r2SCAN + SOC run on La3GaO6 (Cmc21) finished: VB spin splitting = 15 meV, valence-band spin-splitting constant = 0.10 eV Å, conduction band spin-splitting energy = 0.00 meV
r2SCAN+rVV10 run on InP(100) on a Si(100) substrate finished: minimum distance across the interface d_min = 2.24 Å
r²SCAN run on Rb2Pu(BO3)2 (R-3m) finished: Pu atomic magnetic moment μ(Pu) = 3.57 Bohr magnetons
PET-MAD-S 1.6 (machine-learned potential) run on TaNb6 (I4/mmm) finished: modulus of rigidity (Hill average) = 12.04 GPa, VRH-averaged elastic modulus E = 34.84 GPa, c11 = 142.4 GPa, c12 = 93.43 GPa, c13 = 93.72 GPa, c33 = 140.7 GPa
HSE06+D3(BJ) run on Ga6Te2Se3S (Cm), two-dimensional crystal, layer count 2 (remark: doubtful) finished: surface electron affinity = 3.7 eV
r²SCAN run on tetragonal SrZrO3 (I4/mcm) finished: average volume per atom = 14 Å3/atom [measured: SrZrO3 (Pnma): volume 13.79 Å³/atom (diffraction)]
r2SCAN shifted to the HSE06 gap run on LaInTeO6 (P-31c) finished: refractive index extrapolated to infinite wavelength = 1.87, electronic part of the relative permittivity (εel) = 3.50, refractive index n (λ = 589 nm) = 1.90, double refraction at long wavelengths = 0.029, refractive-index anisotropy at 589 nm = 0.030, νd = 43
HSE06 + SOC run on tetragonal ZrOS, free holes finished: maximum PF/τ at 300 K with a Seebeck coefficient of at least 100 μV/K in magnitude = 6.1 ×10¹⁰ W/(m K² s)
r2SCAN+rVV10 run on Ba2CeInSe5 (Cmc21) finished: electric field gradient (EFG) Vzz at indium nuclei = 9.17 ×10²¹ V/m², indium electric field gradient (EFG) asymmetry parameter = 0.92, In quadrupolar coupling magnitude = 171 MHz, maximum indium nuclear quadrupole resonance (NQR) frequency = 26.5 MHz
r2SCAN+rVV10 run on CaIn2Te4 (Cccm) finished: linear pressure coefficient of Eg = -43.0 meV/GPa, calculated slope of Eg versus the natural logarithm of volume = 1.24 eV, inverse volume compressibility = 28.8 GPa
phonons alone in r2SCAN, at 300 K run on TiPd2Al3 (P4/mmm) finished: electron MFP at 300 K from r²SCAN = 9.4 nm
r²SCAN run on Y4PtGa12 (Im-3m) finished: resistivity temperature coefficient α at 300 K = 0.36 % per K, specific electrical resistance at 77 K = 4.8 micro-ohm cm, lowest 8 nm nanowire resistivity among the three axes at 300 K = 60 micro-ohm cm, 300 K current-weighted mean free path of conduction electrons = 11 nm, τ_Drude (300 K) = 14 fs, electronic thermal conductivity κe at 300 K estimated using the Wiedemann-Franz law = 26 W m⁻¹ K⁻¹
r2SCAN shifted to the HSE06 gap run on AgGaO2 (R3m) finished: n(E ⊥ c) at 589 nm = 2.33, refractive index nc at 589 nm = 2.39
r2SCAN with HSE06 band edges run on Cu3N (Pm-3m), Dy on Cu's site, in equilibrium with the phases into which the crystal would decompose (remark: further charges may be stable) finished: formation energy at the VBM for charge state +2 = 1.11 eV, formation energy at the VBM for charge state +1 = 1.91 eV, formation energy at the VBM for charge state 0 = 2.76 eV
r2SCAN+rVV10 run on kurnakovite (MgB3O3(OH)5·5H2O) finished: average Mg Bader charge = 1.78 e, average H Bader charge = 0.63 e, average B Bader charge = 2.43 e, average O Bader charge = -1.43 e
r²SCAN run on NaSn2 (C2/m) finished: G-modulus = 17.5 GPa, elastic modulus (E) = 43.9 GPa, Poisson's ratio σ = 0.25, density = 4.88 g/cm3, inverse volume compressibility = 29.4 GPa, universal anisotropy = 0.72
r2SCAN + SOC run on TaTcS4 (Pm) finished: VB spin splitting = 0.00 meV, valence-band spin-splitting constant = 0.10 eV Å, conduction band spin-splitting energy = 32 meV, spin-splitting coefficient α for conduction electrons = 0.12 eV Å
HSEsol run on La2PtPd, (11-20) film, about 8 Å thick ({110} on the underlying cubic axes), with Gd for the outermost La finished: largest local magnetic moment (spin contribution) = 6.982 Bohr magnetons
HSE run on alpha-ThSi2-type LaGe2 finished: minimum optical phonon frequency ω_min at the Γ point (imaginary modes negative) = 64.32 cm-1
r2SCAN+rVV10 run on C6H6CuIN2O (P21/c) finished: average volume per atom = 11 Å3/atom [measured: volume 11.90 Å³/atom (173 K, diffraction)]
r2SCAN+rVV10 with HSE06 band edges run on Ba2NF(10-14) deposited on Cu2ZnSnSe4(001) finished: VBO (Ba2NF − Cu2ZnSnSe4) = -0.46 eV, CBO (Ba2NF − Cu2ZnSnSe4) = 0.61 eV
r²SCAN run on Fr2LuInI6 (Fm-3m) finished: unit cell dimension a = 12.58 Å, density = 4.999 g/cm3, mean nearest-neighbor separation = 3.300 Å, mean nearest-neighbour (NN) distance of francium for a coordination number of 12 = 4.450 Å
r2SCAN+rVV10 run on ScSnSe3 (Cmc21) finished: formation energy from the elements = -1.1 eV per atom
r2SCAN+U run on Ce3NpO8 (R-3m) finished: average volume per atom = 13 Å3/atom